Simulation summary

In the lab, WSb2O6 (P-1) shows a band gap of 2.38 eV (nanostructure, UV-vis absorption edge of a suspension). We ran hybrid DFT (HSE06) on WSb2O6 (Fmm2) and found that its calculated energy gap is 3.34 eV.
When RbNa₂CuS₂ (I4/mmm) is calculated with GW (G0W0 from r2SCAN), the calculated energy gap is 3.63 eV.
We ran r2SCAN+rVV10 on C16H36Cu2F12N6O4P2 (P-1) and found that its calculated energy gap is 1.69 eV.
We ran hybrid DFT (HSE06) on Ag₂Pb₂S₃ (C2/m) and found that its calculated energy gap is 1.22 eV.
When RbPaBr₅ (C2/c) is calculated with r2SCAN+rVV10, the calculated energy gap is 1.08 eV.
When Sb₃Se₄ (R-3m) (-1.2% uniaxial strain along [11-20]) is calculated with vdW-DF, the calculated energy gap is 0.00 eV.
When Li₆TlPb₈Cl₂₄ (C2) is calculated with HSEsol, the calculated energy gap is 2.63 eV.
When magnesium sulfite (Pnma) is calculated with hybrid DFT (HSE06), the calculated energy gap is 6.26 eV.
We ran hybrid DFT (HSE06) on CsCdPuSe₃ (Cmcm) and found that its calculated energy gap is 2.17 eV.
When calcium bismuth tantalate (C2/m) is calculated with hybrid DFT (HSE06), the calculated energy gap is 3.62 eV.
When chromium(III) fluoride (R-3c) is calculated with hybrid DFT (HSE06), the calculated energy gap is 5.31 eV.
When Li3Y3HfSe8 (R-3m) is calculated with hybrid DFT (HSE06), the calculated energy gap is 2.11 eV.
When CaBe₈C₃N₂ (P-3m1) is calculated with hybrid DFT (HSE06), the calculated energy gap is 1.53 eV.
When cobalt thiogallate (I-42m) is calculated with hybrid DFT (HSE06), the calculated energy gap is 3.10 eV.
When Ti₅NiGa₄ (P4/mmm) is calculated with DFT-PBEsol, the calculated energy gap is 0.00 eV.
We ran hybrid DFT (HSE06) on Cs₂Pr₂PaS₆ (C2/m) (remark: 4f levels left out) and found that its calculated energy gap is 1.82 eV.
We ran hybrid DFT (HSE06) on YNiAl₄Sn₂ (R-3m) (on the lattice of YNiAl4Ge2) and found that its calculated energy gap is 0.00 eV.
We ran HSE06+D3 on C₂₂H₁₀Cl₄N₂ (P-1) and found that its calculated energy gap is 2.10 eV.
When Ga3AlN3P (P3m1) is calculated with r2SCAN+SOC, the calculated energy gap is 0.00 eV.
When Cd₂Sn₂As₃N (C2) is calculated with DFT (r2SCAN), the calculated energy gap is 0.00 eV.
We ran hybrid DFT (HSE06) on Sr2CaP2 (Ibam) and found that its calculated energy gap is 1.96 eV.
When YbMn(PO₄)₂ (P-1) is calculated with hybrid DFT (HSE06), the calculated energy gap is 3.43 eV.
We ran hybrid DFT (HSE06) on CsRb2SiF7 (P4/mbm) and found that its calculated energy gap is 7.80 eV.
When SrLaPdIn (F-43m) is calculated with vdW-DF, the calculated energy gap is 0.00 eV.